First-principles data

[r²SCAN] In3La (Pm-3m): a-axis lattice constant = 4.768 Å [experiment: a = 4.732 Å]
[r²SCAN+rVV10 shifted to the HSE06 gap] C12H11N3O2 (P-1): refractive index n at 20° from [010] (λ = 589 nm) = 1.51, refractive index at 589 nm for light polarized at 49° to a = 1.91, n (λ = 589 nm, E at 40° to c) = 2.32
[HSE06] LaRhPb3 (I4mm): softest optical mode frequency at q = 0 (negative if unstable) = 53.01 cm⁻¹
[r²SCAN] La4CO2S (P2/m): hyperbolic bandwidth = 0.00 eV, ⟨ε_2^inter⟩ (800–2500 nm) = 5.5
[BEEF-vdW] W3Ta7 (C2/m), on the lattice of Nb3Ta7: density of states within about 0.2 eV of the Fermi energy = 1.041 states/eV per atom
[r²SCAN+rVV10] I41md NbP(101) on Fm-3m Al(111), fit 4: W_sep = 2.32 J/m2, minimum distance across the interface d_min = 2.30 Å, work function of NbP minus that of Al = 0.403 eV
[r²SCAN] Cr2MnSi (Immm): resistivity × MFP, worst axis = 39.5 ×10⁻¹⁶ Ω m²
[r²SCAN+rVV10] PbGe4Si3 (I-42m): heat of formation = 0.1 eV atom⁻¹
[r²SCAN] AgRh2La2 (Immm): La 5d orbital occupancy per atom = 2.1, mean energy of the filled lanthanum 5d states measured from the Fermi level = -2.46 eV, La 4f orbital occupancy per atom = 0.2, mean energy of the filled lanthanum 4f states measured from the Fermi level = -2.04 eV, Rh 4d orbital occupancy per atom = 8.4, mean energy of the filled rhodium 4d states measured from the Fermi level = -2.27 eV
[r²SCAN+rVV10] amorphous Zn76Ga24 oxide (remark: a learned potential made the glass): mean Born charge of Ga = 2.81 e, mean Born charge of O = -2.01 e, mean Born charge of Zn = 2.08 e
[HSE06] beta-gallium(III) oxide (C2/m), Si_Ga-v_O pair (remark: Si_Ga–v_O(+3) has rearranged away from the named sites): transition level ε(+3/+1) measured from the VBM = 3.02 eV, transition level ε(+3/+1) measured down from the CBM = 1.16 eV
[r²SCAN+rVV10] Ge9Te71S20 glass (remark: a learned potential made the glass; the alloy has partly unmixed): phonon heat capacity C_v(100 K) in the harmonic approximation = 0.183 J/(g K), phonon heat capacity C_v(150 K) in the harmonic approximation = 0.207 J/(g K), phonon heat capacity C_v(200 K) in the harmonic approximation = 0.219 J/(g K), phonon heat capacity C_v(250 K) in the harmonic approximation = 0.226 J/(g K), phonon heat capacity C_v(300 K) in the harmonic approximation = 0.230 J/(g K), phonon heat capacity C_v(400 K) in the harmonic approximation = 0.234 J/(g K)
[r²SCAN] CaSc3 (P-6m2): interband imaginary permittivity ε″ at 0.5 eV = 36, interband imaginary permittivity ε″ at 0.75 eV = 40, interband imaginary permittivity ε″ at 1 eV = 34, interband imaginary permittivity ε″ at 1.25 eV = 27, interband imaginary permittivity ε″ at 1.5 eV = 24, interband imaginary permittivity ε″ at 2 eV = 18
[r²SCAN] Bi2GaLa (P6/mmm), point defect Sb_Bi (next to 4 Bi and 4 La), on 1 of 24 sublattice sites: a-axis lattice constant = 13.68 Å, c-axis length = 4.388 Å, average bond length at the dopant site (8 nearest neighbors) = 3.331 Å, change in average atomic volume = -0.292 %
[r²SCAN] Ir3InTe5 (P2/m): average volume of indium atoms by Bader partitioning = 20.7 Å^3, average volume of iridium atoms by Bader partitioning = 21.5 Å^3, average volume of tellurium atoms by Bader partitioning = 25.4 Å^3
[r²SCAN] V2Sn2CGe3 (Pmm2) (remark: doubtful: it relaxed to a cell whose proportions differ from the given one's by over 8%): softest optical mode frequency at q = 0 (negative if unstable) = -61.45 cm⁻¹
[r²SCAN] Co4IrPd4 (I4/mmm): net spin moment = 1.1 μB per atom
[r²SCAN] Pt3Sc2Y (P4/mmm): hyperbolic bandwidth = 0.00 eV, ⟨ε_2^inter⟩ (800–2500 nm) = 13
[PBEsol] WGaF6 (F-43m): heat of formation = -2.2 eV atom⁻¹
[Stillinger-Weber (force field)] ordered Hg0.6Zn0.4Te (I-4m2): single-crystal elastic constant C44 = 17.82 GPa, Voigt-Reuss-Hill Poisson ratio ν_VRH = 0.343, aggregate compressional wave velocity V_P = 3.062 km s⁻¹, isotropic aggregate V_S = 1.495 km s⁻¹, Debye temperature (elastic) = 158.4 K
[r²SCAN] LaAgOTe (P4/nmm): vib. free energy (50 K) = 29 meV per atom, vib. free energy (100 K) = 23 meV per atom, vib. free energy (200 K) = -2 meV per atom, vib. free energy (298 K) = -37 meV per atom, vib. free energy (600 K) = -187 meV per atom, vib. free energy (1000 K) = -445 meV per atom
[r²SCAN] Ni3FeMo2 (P6_3/mmc): Curie transition temperature = 1060 K, molecular-field ordering temperature = 1320 K, Curie–Weiss temperature = 1320 K, bandwidth of spin-wave excitations = 166 meV
[r²SCAN] SrAu6Sn2 (P4/mmm): C11 = 115 GPa, C12 = 53.7 GPa, C13 = 76.7 GPa, C33 = 130 GPa, C44 = 19.2 GPa, C66 = 5.1 GPa
[r²SCAN] Na3VO3S (R3c): static dielectric constant ε_0 = 7